Simulation summary

Formula  Symmetry  System  Theory  Remark  top zone-centre optical mode [cm⁻¹]  experiment
zinc mercury telluride Zn3Hg2Te5  R3m, rhombohedral  -  r2SCAN  without LO-TO splitting  190  -
intermetallic CrCu3  Pm-3m, cubic  -  rVV10  not the ground state; without LO-TO splitting  249  -
Ti2S2SeTe  P3m1, trigonal  -  rev-vdW-DF2  without LO-TO splitting  360  -
monoclinic Lu2O3  C2/m, monoclinic  -  r2SCAN  without LO-TO splitting  641  Lu2O3 (Ia-3): highest zone-centre phonon 612 cm⁻¹ (Raman)
intermetallic LuLiSn2  P4/nmm, tetragonal  -  HSE06  without LO-TO splitting  379  -
Sc2Se2S  C2/m, monoclinic  -  r2SCAN  without LO-TO splitting  323  -
NaLi3B2F10  C2/m, monoclinic  +1% (001) biaxial strain  PET-OMat-S (machine-learned potential)  without LO-TO splitting  1045  -
C22H14N2  P21/c, monoclinic  3 GPa  rVV10  without LO-TO splitting  3423  -
neodymium telluride NdTe  Fm-3m, cubic  -  r2SCAN+rVV10  without LO-TO splitting  152  -
Ba2ScO3F  P4/nmm, tetragonal  [001] axis strained by -2.4%, remaining dimensions unchanged  PET-OMat-S (machine-learned potential)  without LO-TO splitting  595  -
intermetallic CaPdAg4  F-43m, cubic  +0.5% (111) biaxial strain  PBEsol  without LO-TO splitting  266  -
cesium silver vanadium sulfide Cs2AgVS4  Fddd, orthorhombic  -  r2SCAN+rVV10  without LO-TO splitting  478  -
lead cadmium tin selenide PbCdSn2Se4  C2/m, monoclinic  -  PET-OMat-S (machine-learned potential)  without LO-TO splitting  143  -
spinel ZnGa2O4  -  -  vdW-DF-cx  without LO-TO splitting  682  highest zone-centre phonon 706 cm⁻¹ (powder, Raman)
Al2NP  R3m  -  r2SCAN  without LO-TO splitting  733  -
intermetallic HgZnSn2Bi4  I-4, tetragonal  -  LDA  without LO-TO splitting  168  -
intermetallic WFe2Ni  P4/mmm, tetragonal  -  r2SCAN  without LO-TO splitting  278  -
Pd3ZnO6  Cmmm  -  PET-OMat-S (machine-learned potential)  without LO-TO splitting  699  -
YAgP2S6  P-31c, trigonal  -  r2SCAN+rVV10  without LO-TO splitting  567  -
hafnium sulfide Hf2S3  R-3m, rhombohedral  -  r2SCAN+rVV10  without LO-TO splitting  373  -
Mg4Se3S  R3m, rhombohedral  -  r2SCAN+rVV10  without LO-TO splitting  375  -
AgGa2SbTe2  I-4m2  -  LDA  without LO-TO splitting  225  -
Cs6H4IBr  C2/m  -  r2SCAN  without LO-TO splitting  631  -
CrBAsO  Pmc21, orthorhombic  -  r2SCAN  has imaginary modes; without LO-TO splitting  829  -